First-principles data

Formula	Symmetry	System	experiment	Method	Remark	Result
CuMoO3F2	P2_1/m	-	-	DFT-HSE06	-	max abs(m) in Cu atomic spheres 0.80 μB
TaMoCo4	P-3m1	-	-	DFT-r2SCAN	-	principal component of the electric field gradient at the tantalum site 2.17 ×10²¹ V/m²; η of the EFG at Ta 0.00; magnitude of the Ta quadrupole coupling constant 166 MHz; highest nuclear quadrupole resonance frequency of tantalum 35.6 MHz; principal component of the electric field gradient at the molybdenum site -0.83 ×10²¹ V/m²; η of the EFG at Mo 0.00
Be5Pt	F-43m	-3.6% biaxial strain in the (001) plane	-	MS0	-	strain energy 36.12 meV/atom; average in-plane stress (σxx + σyy)/2 (tensile > 0) -19.66 GPa
Rb3Ce2SnS6	C2/m	-	-	DFT-HSE06	-	max abs(m) in Ce atomic spheres 0.98 μB; max abs(m) in Sn atomic spheres 0.19 μB
HfCoRu2B	P4/mmm	-	-	DFT-r2SCAN	-	N(EF) including spin-orbit coupling 0.41 per eV per atom; atomization energy per atom with SOC 6.29 eV/atom
C5H8IN3	P2_1/c	-	-	DFT-HSE06	-	calculated Eg (direct) 2.76 eV; calculated Eg (with SOC) 2.60 eV; calculated lowest direct bandgap including spin-orbit interaction 2.60 eV
La3PtN	Pnma	-	-	DFT-r2SCAN	-	plasma frequency ωp 2.32 eV; vF,rms 2.42 ×10⁵ m/s; figure of merit ρ0λ 23.8 ×10⁻¹⁶ Ω m²; smallest principal plasma frequency 2.06 eV; largest principal value of ωp 2.54 eV; product of resistivity and electron mean free path along the most favourable axis 20.4 ×10⁻¹⁶ Ω m²
wurtzite-kesterite CZSiS	-	-	-	r²SCAN shifted to the HSE06 gap	-	refractive index n (λ → ∞) 2.49; ε_inf 6.20; real refractive index (589 nm) 2.62; long-wavelength birefringence 0.037; birefringence at 589 nm 0.042; Abbe number Vd 15
copper monoxide	R3m	-	CuO (C2/c): volume = 10.13 Å³/atom (diffraction)	SevenNet-0 (machine-learned potential)	-	V/N 12 Å³ per atom
BaSc2Si3O10	P2_1/m	-	-	DFT-r2SCAN	-	calculated band gap 5.4 eV
Sc5Pt6Sn	Immm	Mössbauer hyperfine parameters of 119Sn	-	DFT-r2SCAN	-	Sn Mössbauer isomer shift with respect to CaSnO3 or SnO2 1.71 mm/s; Sn Mössbauer ΔEQ -0.34 mm/s; principal component of the electric field gradient at the tin site 3.96 ×10²¹ V/m²; η of the EFG at Sn 0.43
Sc4CoNi	C2/c	-	-	DFT-r2SCAN	-	average Bader volume per Sc atom 14.4 Å³; average Bader volume per Co atom 25.6 Å³; average Bader volume per Ni atom 32.5 Å³
ZrNiCuAl	F-43m	+1.5% biaxial strain in the (001) plane, other dimensions held	-	DFT-HSE06	-	frequency of the lowest Γ-point optical mode (negative values denote imaginary frequencies) 108.8 cm⁻¹
La3Ru4Si12	Cmce	-	-	DFT-r2SCAN	-	La 5d partial density of states at the Fermi level per eV per La atom 0.30; La 4f partial density of states at the Fermi level per eV per La atom 0.060; Ru 4d partial density of states at the Fermi level per eV per Ru atom 0.38; Si 3p partial density of states at the Fermi level per eV per Si atom 0.12
melt-quenched amorphous hafnium strontium oxynitride (Sr/(Hf+Sr) = 0.38, N/(N+O) = 0.2)	-	-	-	r²SCAN+rVV10	a learned potential made the glass; this method failed its lab check; its conductivities tend to be low	κAF at room temperature 0.667 W m⁻¹ K⁻¹; thermal diffusivity α at room temperature 0.304 mm²/s
Sr5P3	P63/mcm	-	-	r²SCAN+rVV10	-	principal component of the electric field gradient at the phosphorus site 2.14 ×10²¹ V/m²; η of the EFG at P 0.69
Cu2SbTe	P-6m2	-	-	DFT-r2SCAN	-	average Bader volume per Cu atom 13.4 Å³; average Bader volume per Sb atom 25.3 Å³; average Bader volume per Te atom 27.7 Å³
AgScS2	P3m1	-	-	DFT-r2SCAN	-	G-modulus 20.6 GPa; modulus of elasticity 56.5 GPa; ν 0.37; density ρ 4.31 g/cm³; bulk modulus under hydrostatic loading 73.8 GPa; universal anisotropy 1.8
CaLaIn2	P4/mmm	-	-	DFT-r2SCAN	-	free-carrier plasma energy without interband screening 4.09 eV; smallest principal Drude plasma energy ħω_p 3.76 eV; lowest plasmon energy 10.15 eV; plasmonic FOM (−Re ε/Im ε) at 633 nm 0.30; solar absorptivity of the opaque material 39 %; T_vis of a 10 nm film 22 %
CsYbCoS3	Cmcm	neutral S vacancy (next to 2 Co), 36-atom cell	-	DFT-PBEsol	-	greatest distance moved by any host atom 0.447 Å
Ca2Ni4Sb3As	P-4m2	-	-	DFT-r2SCAN	-	E_form -0.6 eV/atom
MoP/β-Ga2O3(100) contact	-	-	-	DFT-r2SCAN	-	interfacial energy γ 2.32 J/m^2
C8H16BaN4O9S2	P-1	-	-	r²SCAN+rVV10	-	average Bader volume per Ba atom 24.6 Å³; average Bader volume per C atom 7.7 Å³; average Bader volume per O atom 17.2 Å³; average Bader volume per N atom 12.8 Å³; average Bader volume per H atom 2.5 Å³; average Bader volume per S atom 30.1 Å³
Ta2VC2	C2/m	-	-	DFT-r2SCAN	-	elastic constant C11 517 GPa; elastic constant C12 94.8 GPa; elastic constant C13 162 GPa; elastic constant C22 605 GPa; elastic constant C23 137 GPa; elastic constant C33 419 GPa
orthorhombic lanthanum lutetium oxide	-	-2.4% biaxial strain in the (100) plane	-	SevenNet-0 (machine-learned potential)	-	V/N 14 Å³ per atom
CuCrTiS4	Ima2	-	-	DFT-r2SCAN	-	V/N 17 Å³ per atom
CeEr3S6	P21/m	-	-	DFT-r2SCAN	4f levels left out; 4f moments left out	rate of change of the band gap with pressure -67.8 meV/GPa; calculated volume deformation potential of the band gap aV 5.26 eV; calculated rate of change of the minimum vertical gap with the natural logarithm of volume 5.42 eV; logarithmic derivative of the magnetic moment with respect to volume 0.13; bulk modulus under hydrostatic loading 77.5 GPa
CaCu3P2	C2/m	-	-	DFT-r2SCAN	-	V/N 15 Å³ per atom
strontium hafnium sulfide	C2/m	-	-	r²SCAN+rVV10	-	E_form -2.0 eV/atom
Cu6AmO8Cl	Fm-3m	-	-	DFT-r2SCAN	-	net magnetization 0.4 μ_B/atom
AgRuVO6	C2/c	-	-	r²SCAN shifted to the HSE06 gap	-	calculated absorption onset energy minus bandgap 0.20 eV; absorption threshold for vertical transitions at α = 10 μm⁻¹ 1.29 eV; direct optical absorption coefficient α at λ = 589 nm 37 per μm; limiting efficiency of a 0.5-micrometre-thick solar cell based on the direct absorption spectrum 26.2 %
chromium orthoniobate	P2/c	-	-	r²SCAN + SOC	-	Cr orbital moment for magnetization along the b axis -0.028 μB